| Crystal | Space group | System | Theory | Remark | Result | observed |
|---|---|---|---|---|---|---|
| Ga4Se3S | P63mc | +2.4% biaxial strain in the (0001) plane | r²SCAN+D3(BJ) | without LO-TO splitting | highest Γ-point phonon frequency 318 1/cm | unstrained Ga4Se3S (alloy, P-6m2): highest zone-centre phonon = 324.9 cm⁻¹ (300 K, Raman scattering) |
| Zr5Ge2Bi2 | No. 64 | - | r²SCAN | - | unscreened free-electron (Drude) plasma energy 1.96 eV; minimum unscreened plasma energy over polarizations 1.91 eV; lowest plasmon energy ħω_pl 17.05 eV; absorptance averaged over the solar spectrum in the opaque limit 49 %; luminous transmittance of a 10 nm thick film 30 %; spectral width of the hyperbolic regime 0.00 eV | - |
| AgVOF4 | No. 14 | - | r²SCAN shifted to the HSE06 gap | - | n(0) 1.90; high-frequency relative permittivity 3.61; RI at 589 nm 1.98; long-wavelength birefringence 0.109; birefringence at 589 nm 0.123; Abbe number 14 | - |
| Rb5AuBi2 | No. 166 | - | r²SCAN+rVV10 | - | mean atoms-in-molecules (AIM) basin volume for Rb 32.9 Å³; mean atoms-in-molecules (AIM) basin volume for Au 41.4 Å³; mean atoms-in-molecules (AIM) basin volume for Bi 63.6 Å³ | - |
| Li3CaMnN3 | No. 148 | - | r²SCAN | - | net spin moment 0.00 Bohr magnetons per atom | - |
| chalcopyrite copper gallium telluride | - | - | AM05 | - | lowest q = 0 optical phonon frequency ν_opt (minus sign if imaginary) 56.46 1/cm | - |
| P-4m2 CdZnTe2(100) [zincblende (110)] on Pnma CaSnO3(100) | - | - | r²SCAN+rVV10 | - | work of separation 0.601 J/m²; shortest interatomic distance across the interface 1.87 Å; interface dipole Δ -0.368 eV | - |
| SrAg2O2 | I41/amd | - | r²SCANh | - | computed smallest direct band-gap energy Eg,dir 2.53 eV; density 6.70 g cm⁻³; energy above the convex hull of competing phases 31 meV/atom | - |
| xenotime YPO4 | I41/amd | - | revPBE | - | cell parameter a 7.045 Å; c 6.074 Å | a = 6.878, c = 6.036 Å (diffraction) |
| GaNbF6 | No. 148 | - | GW (G₀W₀@r²SCAN) | - | computed smallest direct band-gap energy Eg,dir 6.56 eV; QP renormalization factor Z_VBM 0.80; QP weight at the CBM 0.79; computed band gap with SOC 6.53 eV; computed Eg^dir (with SOC) 6.53 eV | - |
| Cu2CdSiSeTe3 | No. 8 | - | HSE | - | atomic volume 26.8 A^3/atom | - |
| KTbS2 | R-3m | F on S's site | HSE | 4f levels left out | ε(1+/0) − Ev 3.13 eV; Ec − ε(1+/0) 0.06 eV | - |